* NpMn₂Si₂ [P4/mmm, #123]: PBEsol+SOC magnetic moment 0.70 μB per atom
* Cu₂CdSnSeS₃ [Cm, #8]: r2SCAN meta-GGA hole mass (along b) 0.80 m_e, hole mass (at 23° from the normal to the bc plane) 1.0 m_e, hole mass (at 23° from c) 1.2 m_e
* Al₂Si₂O₇ [C2/c, #15], point defect V_Al: r²SCAN with HSE06 band edges unpaired electrons (charge -2) 1, unpaired electrons (charge -3) 0.00
* KPbSnBr₆ [P-31c, #163]: r²SCAN+rVV10 sizes of spin moments (with spin-orbit coupling, Sn) 0.25 μB, net spin moment (with spin-orbit coupling) 0.99 μB per formula unit
* ScRhGa [Pnma, #62]: DFT (PBEsol) elastic Debye temperature 283.9 K
* Fr₂TlRhF₆ [Fm-3m, #225]: r2SCAN meta-GGA electrons per atom (filled shells, Tl 6s) 1.8, band centre from the valence band top (filled shells, Tl 6s) -3.23 eV, electrons per atom (filled shells, Tl 6p) 0.5, band centre from the valence band top (filled shells, Tl 6p) -5.48 eV, electrons per atom (filled shells, Rh 4d) 7.1, band centre from the valence band top (filled shells, Rh 4d) -1.63 eV
* flinkite (Mn₃(AsO₄)(OH)₄): r²SCAN+U magnetic moment 0.00 μB per atom
* C₁₄H₁₈Cl₂N₆O₆ [P-1, #2]: r²SCAN+rVV10 formation energy -0.39 eV per atom
* cubic perovskite potassium manganese fluoride [Pm-3m, #221]: SCAN bulk modulus 73 GPa; vs observed: bulk modulus = 64.89 GPa (cubic perovskite, 298 K, adiabatic, from single-crystal elastic constants, ultrasonic pulse)
* Ba₂AgTeO₆(101) slab [I4/m, #87], O-terminated, with Ba, O and O beneath, from the bulk band edges: r2SCAN meta-GGA surface electron affinity 5.02 eV
* W₁₀S₁₉ [Pmc2₁, #26]: r²SCAN+rVV10 density 7.67 g/cm³, energy above competing phases 36 meV/atom, cohesive energy 5.78 eV/atom
* AuCuIn₂Se₄ [I-4, #82]: SCAN+rVV10 volume 25.4 Å³ per atom
* Mo(100)/PbI₂ monolayer contact: r²SCAN+rVV10 (remark: the sheet didn't stay whole) unrelaxed work of separation 2.612 J/m², spacing 2.174 Å, work function of the contact 3.907 eV, change of vacuum level on adding the sheet 0.898 eV
* glassy Ti₀.₃₆Ta₀.₂₆Y₀.₂Zr₀.₁₈O₂.₀₃: r²SCAN+rVV10 (remark: a learned potential made the glass) Cahill-Pohl minimum thermal conductivity at 300 K 1.0 W/(m K), Cahill-Pohl minimum thermal conductivity at high temperature 1.2 W/(m K), longitudinal speed of sound 5.50 km/s, transverse speed of sound 2.92 km/s
* Fr2NpCl6 [P-3m1]: r²SCAN+rVV10 volume 32.6 Å³ per atom
* In2O3 [C2/m], +3% uniaxial strain along [100]: PET-OMAD-S (machine-learned potential) volume 12.4 Å³ per atom; vs observed: unstrained In2O3 (R-3c): volume = 12.61 Å³/atom (diffraction)
* Ca₈CoNi₃ [Pm, #6]: PET-OMat-S (machine-learned potential) formation energy -0.07 eV per atom
* AgCuIn₂Te₄ [I-4, #82], conduction electrons: r²SCAN+SOC (remark: The undoped crystal's own electrons and holes change the coefficient by 10 μV/K or more up to 10¹⁸ per cm³ at 600 K and up to 10¹⁸ at 900 K, and the second set's often at heavier doping and lower temperature too. Those values hang on the gap, and on giving electrons and holes the same relaxation time. r2SCAN usually makes a gap too narrow. HSE06 gives these bands a gap of 0.75 eV) highest power factor over relaxation time (300 K) 2.7 ×10¹⁰ W/(m K² s), highest power factor over relaxation time (600 K) 9.4 ×10¹⁰ W/(m K² s), highest power factor over relaxation time (900 K) 21 ×10¹⁰ W/(m K² s)
* Tl2AcScTe4 [P2/m]: r²SCAN+rVV10 electron density of states mass 0.98 m_e, effective density of conduction states at 300 K 2.4e+19 per cm³, distance to the next conduction band 0.25 eV, hole mass 0.24 m_e, hole density of states mass 0.24 m_e, effective density of valence states at 300 K 2.9e+18 per cm³
* RbTl₂Rh₃F₁₂ [R-3m, #166]: r2SCAN meta-GGA formation energy -2.02 eV per atom
* Y2Cu2O2SeS [P4mm]: r2SCAN meta-GGA elastic constant (C11) 199 GPa, elastic constant (C12) 51.7 GPa, elastic constant (C13) 60.7 GPa, elastic constant (C33) 124 GPa, elastic constant (C44) 26.8 GPa, elastic constant (C66) 50.5 GPa
* SrTeBr6 [C2/m]: r²SCAN+rVV10 mean Bader charge (Sr) 1.60 e, mean Bader charge (Te) 1.47 e, mean Bader charge (Br) -0.51 e
* La₃BO₃N₂ [Pnma, #62]: r2SCAN meta-GGA electron Frohlich coupling 1.89, electron polaron binding 115 meV, electron polaron mass 0.94 m_e, hole Frohlich coupling 3.06, hole polaron binding 189 meV, hole polaron mass 3.2 m_e
* C2/c Al₂Ge₂O₇(100) grown on Pnma SrCaSi(001): r²SCAN+rVV10 with HSE06 band edges valence offset (film less substrate) -5.27 eV, conduction offset (film less substrate) -0.45 eV